{"compound": "LiAlSi3C4", "space_group": "Pmn2_1", "method": "DD-r²SCANH", "calculated bandgap energy [eV]": 3.46}
{"compound": "CsSb4O6I", "space_group": "P6/mmm", "method": "DFT-HSE06", "calculated bandgap energy [eV]": 3.29}
{"compound": "TiVSi2", "space_group": "Pmn21", "method": "DFT (LDA)", "calculated bandgap energy [eV]": 0.00}
{"compound": "SrYbF5", "space_group": "C2/c", "method": "DFT-r2SCAN", "calculated bandgap energy [eV]": 1.21}
{"compound": "Cs3RbLi2Sb2", "space_group": "Pm", "method": "DFT-HSE06", "calculated bandgap energy [eV]": 1.42}
{"compound": "PtCoZnGa", "space_group": "F-43m", "method": "DFT-r2SCAN", "remark": "not the ground state", "calculated bandgap energy [eV]": 0.00}
{"compound": "L10 MnPt", "method": "SCAN", "calculated bandgap energy [eV]": 0.00, "experimental value": "band gap = 0 eV (metallic, no gap)"}
{"compound": "MgMnRu2", "space_group": "R-3m", "method": "PBEsol+DMFT", "calculated bandgap energy [eV]": 0.00}
{"compound": "La3Pd3Sb4", "space_group": "I-43d", "method": "DFT-HSE06", "calculated bandgap energy [eV]": 0.00}
{"compound": "K4NaBi11Fe12O38", "space_group": "F-43m", "method": "HSE06+D3", "calculated bandgap energy [eV]": 2.69}
{"compound": "Ac2InTe", "space_group": "Fm-3m", "method": "DFT-r2SCAN", "calculated bandgap energy [eV]": 0.00}
{"compound": "NdIrH6", "space_group": "R-3m", "method": "DFT-r2SCAN", "remark": "4f levels left out", "calculated bandgap energy [eV]": 2.62}
{"compound": "La4Ti3O12", "space_group": "R-3", "system": "-3% biaxial strain parallel to (11-20), zero out-of-plane strain", "method": "DFT-PBEsol", "calculated bandgap energy [eV]": 2.79, "experimental value": "unstrained La4Ti3O12 (R-3): band gap = 3.9 eV (powder, diffuse reflectance)"}
{"compound": "CaZr3S6", "space_group": "C2/m", "method": "r²SCAN+rVV10", "calculated bandgap energy [eV]": 0.00}
{"compound": "ThRhP", "space_group": "P6_3/mmc", "method": "DFT-HSE06", "calculated bandgap energy [eV]": 0.00}
{"compound": "CdHgMg4S2Te3Se", "space_group": "Cm", "system": "1/1 SL", "method": "DFT-HSE06", "remark": "doubtful: the cells may differ in a second way, such as a distortion that only some of them made, so their differences needn't come from the stated change", "calculated bandgap energy [eV]": 1.48}
{"compound": "GeP4", "space_group": "P2_1/c", "method": "DFT-r2SCAN", "calculated bandgap energy [eV]": 0.00}
{"compound": "Cu3Be2B3Te8", "space_group": "P2221", "method": "DD-RSH-CAM with spin-orbit coupling", "calculated bandgap energy [eV]": 1.72}
{"compound": "Sr3NdF9", "space_group": "P4mm", "method": "DFT-r2SCAN", "remark": "4f levels left out", "calculated bandgap energy [eV]": 5.99}
{"compound": "Hf3Cu (110)", "space_group": "P4/mmm", "system": "slab thickness = 6.6 Å", "method": "DFT-HSE06", "calculated bandgap energy [eV]": 0.00}
{"compound": "SrCoO2F", "space_group": "P21", "method": "r²SCAN+U", "calculated bandgap energy [eV]": 2.98}
{"compound": "SnZn4Se5", "space_group": "I-4m2", "method": "DFT-HSE06", "calculated bandgap energy [eV]": 1.40}
{"compound": "EuCdGeS4", "space_group": "Ama2", "method": "HSE06+D3", "calculated bandgap energy [eV]": 2.05, "experimental value": "band gap = 2.5 eV (orthorhombic)"}
{"compound": "VIr5", "space_group": "Cmmm", "method": "DFT-HSE06", "calculated bandgap energy [eV]": 0.00}
{"compound": "KBS3", "space_group": "P2_1/c", "method": "DFT-HSE06", "calculated bandgap energy [eV]": 3.41}
{"compound": "cotunnite-type PbBr2", "space_group": "Pnma", "system": "cell and ions relaxed in r2SCAN+rVV10", "method": "an optimally tuned hybrid with spin-orbit coupling", "calculated bandgap energy [eV]": 4.05, "experimental value": "band gap = 4.1 eV (8 K, two-photon excitation spectroscopy)"}
{"compound": "CsK3Zn2Sn2", "space_group": "Pm", "method": "DFT-HSE06", "calculated bandgap energy [eV]": 0.67}
{"compound": "MgSeO4", "space_group": "Pnma", "method": "DFT-r2SCAN", "calculated bandgap energy [eV]": 4.31}
{"compound": "MgAl2O4", "space_group": "R3m", "system": "-1.2% uniaxial strain parallel to [11-20]", "method": "DFT-HSE06", "calculated bandgap energy [eV]": 6.68}
{"compound": "ScIn7O12", "space_group": "C2/c", "method": "DFT-HSE06", "calculated bandgap energy [eV]": 3.02}
{"compound": "NiAu2In", "system": "film with its surfaces parallel to the (100) planes, approximately 8 Å in thickness, {110}-oriented with respect to the parent tetragonal axes", "method": "WC", "calculated bandgap energy [eV]": 0.00}
{"compound": "Eu2Zn2O2SeS", "space_group": "P3m1", "method": "DFT-HSE06", "calculated bandgap energy [eV]": 0.84}